{"compound": "Y4ZrSb5", "space_group": "#87", "method": "r²SCAN+rVV10", "mean net atomic charge of Y from Bader analysis [e]": 1.70, "mean net atomic charge of Zr from Bader analysis [e]": 1.61, "mean net atomic charge of Sb from Bader analysis [e]": -1.69}
{"compound": "Ti2NiPt", "space_group": "P4/mmm", "method": "DFT (r2SCAN)", "remark": "metallic, and in good metals electrons carry most of the heat", "B/G": 2.44, "longitudinal wave speed c_L [km s⁻¹]": 5.34, "v_t [km s⁻¹]": 2.75, "average speed of sound [km s⁻¹]": 3.08, "Debye temperature θ_D [K]": 377, "minimum lattice thermal conductivity κ_min [W m-1 K-1]": 1.0}
{"compound": "InBi", "space_group": "#187", "system": "uniaxial strain ε = -2% along [0001]", "method": "hybrid DFT (HSE06)", "atomic volume [Å³/atom]": 28.8, "experiment": "unstrained InBi (P4/nmm): volume = 29.88 Å³/atom (diffraction)"}
{"compound": "Cu5Ni", "space_group": "#123", "method": "PBEsol+SOC", "theoretical electronic band gap [eV]": 0.00}
{"compound": "K2SCl6", "space_group": "Fm-3m", "method": "PET-MAD-S 1.6+D3(BJ) (machine-learned potential)", "incompressibility [GPa]": 20}
{"compound": "La4Zn3O9", "space_group": "#62", "method": "r²SCAN shifted to the HSE06 gap", "zero-frequency electronic refractive index": 2.04, "clamped-ion dielectric permittivity ε(∞)": 4.17, "589 nm refractive index": 2.08, "optical anisotropy Δn in the long-wavelength limit": 0.065, "birefringence at 589 nm": 0.069, "constringence": 36}
{"compound": "Sc2Rh5SnB2", "space_group": "P4/mbm", "method": "DFT (r2SCAN)", "ρλ product along the least favorable axis [×10⁻¹⁶ Ω m²]": 119}
{"compound": "Bi2Te3", "space_group": "#42", "method": "r²SCAN+rVV10", "remark": "elastically unstable", "density [g/cm^3]": 7.41, "experiment": "Bi2Te3 (tetradymite, R-3m): density = 7.73 g/cm³"}
{"compound": "Sr5Pt19", "space_group": "R-3m", "method": "DFT (r2SCAN)", "ħω_p [eV]": 3.23, "r.m.s. Fermi speed [×10⁵ m/s]": 3.66, "interconnect figure of merit ρλ [×10⁻¹⁶ Ω m²]": 19.1, "minimum plasma frequency [eV]": 2.36, "ħω_p (max) [eV]": 3.58, "figure of merit ρλ along the optimal transport axis [×10⁻¹⁶ Ω m²]": 16.1}
{"compound": "La2C2Cl", "space_group": "#15", "method": "DFT (r2SCAN)", "intensity reflection coefficient at 450 nm [%]": 35, "intensity reflection coefficient at 550 nm [%]": 48, "intensity reflection coefficient at 633 nm [%]": 49, "intensity reflection coefficient at 650 nm [%]": 51}
{"compound": "Cu(110)/antimonene monolayer", "method": "r²SCAN+rVV10", "work per unit area to rigidly separate the interface [J m⁻²]": 1.21, "equilibrium interlayer distance d_eq [Å]": 2.39, "contact work function [eV]": 4.49, "vacuum level shift on adding the 2D layer [eV]": -0.382}
{"compound": "Ca2La2Zn2Al", "space_group": "#166", "system": "2/2 superlattice", "method": "DFT-PBEsol", "formation enthalpy [eV atom⁻¹]": -0.12}
{"compound": "C32H26CoF6N2O6", "space_group": "P-1", "method": "r²SCAN+rVV10", "effective electron mass at 11° to the [1−10] direction [m_0]": 25}
{"compound": "Ru2NbSi", "space_group": "#123", "method": "DFT (r2SCAN)", "intensity reflection coefficient at 450 nm [%]": 50, "intensity reflection coefficient at 550 nm [%]": 52, "intensity reflection coefficient at 633 nm [%]": 52, "intensity reflection coefficient at 650 nm [%]": 51}
{"compound": "BaSrMnS3", "space_group": "#63", "method": "r²SCAN+rVV10", "n-type DOS effective mass [m_0]": 0.63, "effective conduction band density of states (300 K) [cm⁻³]": 1.3e+19, "energy separation to the next conduction band of the same spin [eV]": 0.35, "m_h* [m_0]": 3.3, "hole DOS effective mass [m_0]": 5.4, "effective density of states at the valence band edge at 300 K [cm⁻³]": 3.2e+20}
{"compound": "AgZnGaTe3", "space_group": "#8", "system": "vanadium substituting for Zn", "method": "r²SCAN+rVV10 with HSE06 band edges", "ZPL (e⁻ capture at q = +1) [eV]": 0.78, "E_rel (e⁻ capture at q = +1) [eV]": 0.21, "mean phonon energy E_ph for capture of an electron by the +1 charge state [meV]": 14, "S (Huang–Rhys, lower bound) for e⁻ capture at q = +1": 14.7, "classical NMP barrier (e⁻ capture, initial charge state +1) [eV]": 0.40, "photoluminescence peak energy for radiative recombination of a conduction-band electron with the defect in charge state +1 [eV]": 0.57}
{"compound": "rocksaline MgWN2", "system": "(0001) plane strained biaxially by +2%", "method": "hybrid DFT (HSE06)", "relative change in the (0001) interplanar spacing [%]": -0.629}
{"compound": "NbV5Mo4", "space_group": "P4/mmm", "method": "DFT (r2SCAN)", "volume-normalized absorption cross section of a small nanosphere in water (400–700 nm) [μm²/μm³]": 10, "volume-normalized absorption cross section of a small nanosphere in water (700–1350 nm) [μm²/μm³]": 4.1}
{"compound": "Bi6WO12", "space_group": "R-3", "system": "interstitial Bi, in the growth that favours it most", "method": "r²SCAN+rVV10 with HSE06 band edges", "formation energy for E_F in the middle of the band gap [eV]": 2.88}
{"compound": "NiMn3Am4O12", "space_group": "#2", "method": "r²SCAN+U", "magnitude of m_s(Ni) with SOC [μB]": 1.64, "magnitude of m_s(Am) with SOC [μB]": 5.24, "total spin magnetization with SOC [μB per formula unit]": 10.21}
{"compound": "Li2Al2SiGe", "space_group": "P-4m2", "method": "DFT (LDA)", "incompressibility [GPa]": 66}
{"compound": "Ag4SCl2", "space_group": "P21/m", "method": "r²SCAN+rVV10", "in-plane effective electron mass m*_e,∥ [m_0]": 0.38, "n-type DOS effective mass [m_0]": 0.48, "effective conduction band density of states (300 K) [cm⁻³]": 8.4e+18, "E_CB2 − E_CB1 [eV]": 0.72, "m_h* [m_0]": 1.7, "effective mass of holes within the layers [m_0]": 1.2}
{"compound": "PdGe2O6", "space_group": "#162", "method": "DFT (r2SCAN)", "magnetic moment [Bohr magnetons per atom]": 0.00}
{"compound": "Ni3Fe2GeO11", "space_group": "#160", "method": "r²SCAN+U", "magnetic moment [Bohr magnetons per atom]": 0.00}
{"compound": "Rb2BaUSe4", "space_group": "#10", "method": "r²SCAN+rVV10", "average QTAIM atomic volume of Rb [Å3]": 30.0, "average QTAIM atomic volume of Ba [Å3]": 27.7, "average QTAIM atomic volume of U [Å3]": 21.9, "average QTAIM atomic volume of Se [Å3]": 41.3}
{"compound": "C12H36AlCl3O6S6", "space_group": "#148", "method": "r²SCAN+rVV10", "energy above the ground-state hull [meV/atom]": 134, "cohesive energy E_c [eV atom⁻¹]": 3.87, "density [g/cm^3]": 1.53}
{"compound": "In2S3", "space_group": "I41/amd", "method": "DFT (r2SCAN)", "percent change in lattice parameter a per 1% change in volume": 0.33, "axial strain ε_c (%) at a volume strain of 1%": 0.34}
{"compound": "PbTeO3", "space_group": "#76", "system": "Te vacancy (V_Te), in the growth regime where the defect forms most readily", "method": "r²SCAN with HSE06 band edges", "remark": "further charges may be stable", "defect formation energy of the +1 charge state for E_F at the valence band edge [eV]": 2.85, "defect formation energy of the 0 charge state for E_F at the valence band edge [eV]": 4.42, "defect formation energy of the -1 charge state for E_F at the valence band edge [eV]": 6.31, "defect formation energy of the -2 charge state for E_F at the valence band edge [eV]": 7.71, "defect formation energy of the -4 charge state for E_F at the valence band edge [eV]": 11.87}
{"compound": "Li2BeGeSe4", "space_group": "#82", "method": "DFT (r2SCAN)", "shortest Be–Se distance [Å]": 2.24, "shortest Ge–Se distance [Å]": 2.37, "shortest Li–Se distance [Å]": 2.54}
{"compound": "AgCd2GaS4", "space_group": "Pmn21", "method": "r²SCAN+SOC", "thermoelectric power of the undoped crystal at 900 K [μV/K]": -748}
{"compound": "LaMg2Cu2", "space_group": "#139", "method": "DFT (r2SCAN)", "unscreened intraband plasma energy [eV]": 5.40, "smallest principal Drude plasma energy ħω_p [eV]": 5.35, "lowest plasmon excitation energy [eV]": 11.11, "plasmonic FOM (−Re ε/Im ε) at 633 nm": 0.91, "solar absorptance of an opaque sample [%]": 29, "daylight transmittance of a 10 nm film [%]": 35}
{"compound": "Na3AsTe3", "space_group": "P213", "method": "r²SCAN+rVV10", "incompressibility [GPa]": 18}